First-principles data

| Formula | Symmetry | Case | lab value | Functional | Remark | Cell volume per atom [Å^3/atom] |
|---|---|---|---|---|---|---|
| Cs2NaPa3S8 | R3m | - | - | r2SCAN+rVV10 | - | 34.5 |
| AlF6LiMn | P321 | - | - | r2SCAN+rVV10 | - | 10.6 |
| AlFLiO4P | P-1 | - | - | r2SCAN | - | 9.9 |
| CGe2Sn3 | I-4m2 | -2% uniaxial strain along [001] | - | HSE12s | - | 23.6 |
| F4K2O2W | C2/m | - | - | r2SCAN+D3(BJ)-ATM | - | 14.8 |
| HgS4Te2Zn5 | Cm | - | - | r2SCAN+rVV10 | - | 23.1 |
| Li5O9P2V | Ibam | - | - | r2SCAN+U | - | 9.8 |
| wurtzite-derived N3PZn2 | - | - | - | r2SCAN+rVV10 | - | 10.4 |
| CrF6Pb | R-3m | - | - | WC | - | 12.5 |
| NTa2W | C2/m | - | - | r2SCAN | - | 14.2 |
| AgInTe2 | P-4m2 | - | AgInTe2 (I-42d): volume = 33.02 Å³/atom (diffraction) | r2SCAN | - | 34.0 |
| CaNaSiTl | F-43m | - | - | PBEsol | - | 24.0 |
| Br6KRb5 | C2/m | - | - | r2SCAN+rVV10 | - | 39.2 |
| IrLiO8S2 | C2/m | - | - | r2SCAN | - | 11.1 |
| AgCr2O8Sc | I-4m2 | - | - | r2SCAN | - | 12.4 |
| Ag8F6S | R-3 | - | - | HSE06 | - | 16.7 |
| Ag2As4Ba3Cd2 | P-3m1 | - | - | B1WC | - | 26.7 |
| Y2FeCoGe4 | P1 | - | - | r2SCAN | - | 17.6 |
| MgZn3O4 | Pmn21 | - | - | r2SCAN | - | 11.8 |
| AlCu3 | Pmm2 | - | - | EAM (force field) | doubtful: it relaxed to a cell whose proportions differ from the given one's by over 8% | 13.1 |
| hcp Tm | P6_3/mmc | - | volume = 30.10 Å³/atom (diffraction) | r2SCAN, at 300 K with vibrations | - | 30.7 |
| BaFO2 | Cm | - | - | r2SCAN | - | 16.8 |
| BaBiF5 | Pbcm | - | - | r2SCAN | - | 17.9 |
| Cd5S4Se | I-4 | - | - | Stillinger-Weber (force field) | - | 25.4 |
| AgMg2InS4 | Cm | - | - | r2SCAN | - | 23.6 |
| InBNP | P3m1 | at 10 GPa | - | r2SCAN | - | 13.0 |
| Fe5Ni | Cmmm | - | - | r2SCAN | - | 11.6 |
| Pb3TiO4 | I4/mcm | - | - | r2SCAN+U+rVV10 | - | 16.4 |
| C18H14Cl2CoN2 | P2/c | - | - | r2SCAN+rVV10 | - | 10.2 |
| F8Na2SrU | I-4m2 | - | - | r2SCAN+U | - | 14.5 |
| BaCuH6Ti | F-43m | +0.5% uniaxial strain along [111] | - | PET-OMat-S (machine-learned potential) | - | 12.8 |
| NiTi2Zn | P4/mmm | - | - | r2SCAN | - | 14.5 |